First-principles data

Calculations on GdScO3 (Pnma) with revPBE+D3 yield an a-axis length of 5.744 Å, a b-axis length of 7.932 Å and a unit-cell parameter c of 5.471 Å. When it is measured, a = 5.745, b = 7.929, c = 5.481 Å (diffraction, on the paper's own axes).
Calculations on triclinic Mg2V2O7 (uniaxial strain ε = -0.5% along [010]) with hybrid DFT (HSE06) yield an a-axis length of 4.924 Å, a b-axis length of 5.400 Å, a unit-cell parameter c of 10.66 Å, a density of 3.271 g/cc, a nearest-neighbor distance averaged over all atoms of 1.744 Å and a shortest bond length from V to its first coordination sphere of 1.615 Å. As measured, Mg2V2O7 (P-1) has a = 4.928, b = 5.416, c = 10.67 Å (powder X-ray diffraction, on the paper's own axes). As measured, unstrained Mg2V2O7 (triclinic, P-1) has a density of 3.1 g/cm³.
Calculations on Hf2ZrIrAu2Al3 (Amm2) with DFT (r2SCAN) yield an a-axis length of 4.107 Å, a b-axis length of 11.69 Å, a unit-cell parameter c of 6.705 Å, a density of 11.51 g/cc, a nearest-neighbor distance averaged over all atoms of 2.651 Å and a shortest nearest-neighbor distance of 2.598 Å.
Calculations on Zr4C2N (Cmmm) with DFT (r2SCAN) yield an a-axis length of 6.668 Å, a b-axis length of 9.243 Å, a unit-cell parameter c of 3.314 Å, a density of 6.551 g/cc, a nearest-neighbor distance averaged over all atoms of 2.290 Å and a mean N–neighbor distance (6 nearest neighbors) of 2.281 Å.
Calculations on ordered Hf0.5Ti0.5SeTe (P2/m) (uniaxial strain ε = -2% along [010]) with rVV10 yield an a-axis length of 6.598 Å, a b-axis length of 3.698 Å, a unit-cell parameter c of 6.625 Å, a density of 6.574 g/cc, a nearest-neighbor distance averaged over all atoms of 2.698 Å and a shortest bond length from Hf to its first coordination sphere of 2.681 Å.
With DFT (r2SCAN), we obtain for Mo2Si (P-31m) (ε_biax = -1.5% in the (0001) plane) an a-axis length of 5.776 Å, a unit-cell parameter c of 5.433 Å, a density of 6.982 g/cc, a nearest-neighbor distance averaged over all atoms of 2.411 Å, a shortest bond length from Si to its first coordination sphere of 2.461 Å and a maximum distance from Si to its first-shell neighbors of 2.475 Å.
With r2SCAN+D3(BJ), we obtain for Pt2BiSe3 (R-3m) an a-axis length of 7.453 Å and a unit-cell parameter c of 17.09 Å.
Calculations on monoclinic As2Te3 with HSEsol yield an a-axis length of 14.403 Å, a b-axis length of 3.979 Å, a unit-cell parameter c of 9.848 Å and an interaxial angle β of 94.78 deg. When As2Te3 (C2/m) is measured, a = 14.4 Å (300 K, on the paper's own axes).